Within r2SCAN+D3, ZrCl3 in P63/mcm is found to have a bulk modulus of 17 GPa.
Within r2SCAN+rVV10, Bi2Po3 in No. 166 is found to have a bulk modulus of 35 GPa.
Within r²SCAN, Sc3As2Te in No. 12 is found to have a bulk modulus of 82 GPa.
BaSe3 (barium triselenide) in No. 7 was studied in r2SCAN+rVV10, where its bulk modulus equals 28 GPa.
Within r²SCAN, Ba5Ge3F in No. 140 is found to have a bulk modulus of 30 GPa.
Within PET-MAD-S 1.6 (machine-learned potential), YScAs in P4/nmm is found to have a bulk modulus of 77 GPa.
BaNiScS3 in No. 2 was studied in r²SCAN, where its bulk modulus equals 62 GPa.
Within MACE-MPA-0 (machine-learned potential), NbPtZn in No. 63 (remark: doubtful: it relaxed to a cell whose proportions differ from the given one's by over 8%) is found to have a bulk modulus of 180 GPa.
Within GGA-PBEsol, MgScGa6 in No. 123 is found to have a bulk modulus of 70 GPa.
C6H11Cl13N2Zn6 in No. 5 was studied in r2SCAN+rVV10, where its bulk modulus equals 13 GPa.
Mo(NH3)4O(OH)·2H2O in Cm was studied in r2SCAN+rVV10, where its bulk modulus equals 26 GPa.
Within r²SCAN, MgZrIrAl in F-43m is found to have a bulk modulus of 150 GPa.
Within r²SCAN, CaAg4Al8 in No. 139 is found to have a bulk modulus of 90 GPa.
RhZnSn in No. 129 was studied in r²SCAN, where its bulk modulus equals 135 GPa.
Within r²SCAN, KLi3GeO4 in No. 2 is found to have a bulk modulus of 68 GPa.
Y3PtAl3 in No. 12 was studied in r²SCAN, where its bulk modulus equals 77 GPa.
CsSbTe2 in No. 160 was studied in PET-OMat-S (machine-learned potential), where its bulk modulus equals 22 GPa.
Within r2SCAN+rVV10, SrCaSb2As2 in No. 6 is found to have a bulk modulus of 44 GPa.
Within r²SCAN, Ca5Au2Ge in I4/mcm is found to have a bulk modulus of 41 GPa.
Within r²SCAN, CaMgPd5P2 in No. 123 is found to have a bulk modulus of 136 GPa.
Within r²SCAN, delta′-strontium metasilicate in No. 14 is found to have a bulk modulus of 86 GPa. Experimentally, SrSiO3 (Pm-3m) has a bulk modulus of 211 GPa (diamond-anvil cell P-V data).
HfTiCoIr in No. 216 was studied in r²SCAN, where its bulk modulus equals 191 GPa.
Mo8Pd in No. 139 was studied in EAM (force field), where its bulk modulus equals 239 GPa.
Within MACE-MPA-0 (machine-learned potential), LiZrCoSi in No. 215 is found to have a bulk modulus of 130 GPa.